Calculated properties

We ran r²SCAN+rVV10 on monoclinic RbNa<sub>3</sub>Au<sub>2</sub>Sb<sub>2</sub> (Pm, no. 6) and found that its effective mass of electrons along the crystallographic b axis is 0.10 m₀, its electron effective mass at 4° from the normal to the ab plane is 0.39 m₀ and its m<sub>e</sub>* (4° from [100]) is 0.74 m₀. We ran BLYP on the point defect Sc<sub>In</sub><sup>0</sup> (site 2 of 2) in monoclinic Sc<sub>5</sub>In<sub>2</sub>AlN<sub>8</sub> (P2/m, no. 10) (vs. pure elements, 32 atoms/cell) (remark: doubtful: it includes the strain energy of another functional's geometry) and found that its E<sub>f</sub> is -5.4 eV. We ran DFT-r2SCAN on tetragonal MgAg<sub>14</sub>Sn (P4/mmm, no. 123) and found that its DOS at E<sub>F</sub> is 0.23 per eV per atom. Measurements on bulk Ni3In (P63/mmc) find a band gap of 0 eV (a metal, no gap). When the (0001) surface of Ni3In (P63/mmc) (4.2 Å film) is calculated with DFT-HSE06, the calculated bandgap energy is 0.0 eV. When monoclinic C<sub>5</sub>H<sub>5</sub>CuN<sub>6</sub>O (P2<sub>1</sub>/c, no. 14) is calculated with r²SCAN+rVV10, the B/G is 3.60, the speed of sound (longitudinal) is 4.08 km/s, the speed of sound (transverse waves) is 1.84 km/s, the v<sub>m</sub> is 2.07 km/s, the Θ<sub>D</sub> is 287 K and the minimum lattice thermal conductivity κ<sub>min</sub> is 0.93 W/m·K. When rhombohedral NaBiSe<sub>2</sub> (R3m, no. 160) is calculated with WC, the formation energy per atom is -0.7 eV per atom. When triclinic Tl<sub>2</sub>Ba<sub>2</sub>Mg<sub>11</sub>Sb<sub>2</sub>F<sub>34</sub> (P-1, no. 2) is calculated with DFT-r2SCAN, the a-axis lattice thermal conductivity at 300 K (r2SCAN, phonon BTE) is 0.91 W/m·K, the b-axis κ<sub>l</sub> at T = 300 K obtained by solving the BTE with the r²SCAN functional is 1.01 W/m·K, the lattice thermal conductivity along the c axis at 300 K (BTE, r2SCAN) is 1.08 W/m·K, the MFP below which phonons contribute 50% of κ<sub>lat</sub> at 300 K (r²SCAN, BTE) is 1.1 nm, the isotopically pure average lattice thermal conductivity at 300 K (r2SCAN, BTE) is 0.98 W/m·K and the four-phonon (4ph) share of scattering among the phonons responsible for heat transport at 300 K from the Peierls–Boltzmann equation in r2SCAN is 13.0 %. When the (010) surface of TiMo8 (C2/m) (4.4 Å film) is calculated with N12 (remark: doubtful: it includes the strain energy of another functional's geometry), the surface energy γ is 2.9 J/m². We ran r²SCAN+rVV10 on C7H14ClNS2Sn (P-1) and found that its hole mass m<sub>h</sub> at 4 degrees from [110] is 8.7 m₀ and its hole mass m<sub>h</sub> at 28 degrees from [1−10] is 25 m₀. We ran DFT-r2SCAN on tetragonal ordered LaGa<sub>0.5</sub>Al<sub>3.5</sub> (P4mm, no. 99) and found that its resistivity–mean free path product along the worst axis is 16.4 ×10⁻¹⁶ Ω m². We ran DFT-r2SCAN on tetragonal Sr<sub>2</sub>PdAu<sub>3</sub>Sn<sub>4</sub> (P-4m2, no. 115) and found that its CIELAB lightness L* is 76, its a* value is 5, its CIELAB b* (+ yellow, − blue) is 5 and its metric chroma C*<sub>ab</sub> is 7. We ran r²SCAN+rVV10 on trigonal GeO<sub>2</sub>(10-10)/WC(11-20) (remark: an idealized interface; this method failed its lab check) and found that its inverse interface capacitance (electronic and ionic response) is -1.8 m²/F and its static EOT adder with relaxed ions is -0.6 Å. We ran r²SCAN + spin-orbit coupling on SrYAgF6 (P-31c) and found that its valence-band spin splitting Δ<sub>v</sub> is 0.00 meV, its valence-band spin-splitting strength α<sub>v</sub> is 0.00 eV Å, its conduction band spin-splitting energy is 0.00 meV and its k-linear conduction-band spin-splitting coefficient is 0.00 eV Å. As measured, BeO (bromellite, P63mc) at ambient pressure has a highest zone-centre phonon of 1097 cm⁻¹ (Raman). We ran DFT-r2SCAN on cubic BeO (Pm-3n, no. 223) (P = 15 GPa) (remark: without LO-TO splitting) and found that its highest phonon wavenumber at q = 0 (without LO–TO splitting) is 1120 cm⁻¹. We ran HSE06 + spin-orbit coupling on positive charge carriers (holes) in orthorhombic-I ZrO<sub>2</sub> and found that its peak thermoelectric power factor per relaxation time at 300 K is 13 ×10¹⁰ W/(m K² s), its peak thermoelectric power factor per relaxation time at 600 K is 24 ×10¹⁰ W/(m K² s) and its peak thermoelectric power factor per relaxation time at 900 K is 33 ×10¹⁰ W/(m K² s). When tetragonal YCuOSe (P4/nmm, no. 129) is calculated with DFT-r2SCAN, the root mean square atomic displacement (Se, ∥ c, 298 K) is 0.092 Å and the Se RMS displacement ⊥ c at 298 K is 0.099 Å.